Lanthanum (La)
First ionization energy: 538 kJ/mol

Cerium (Ce)
First ionization energy: 534 kJ/mol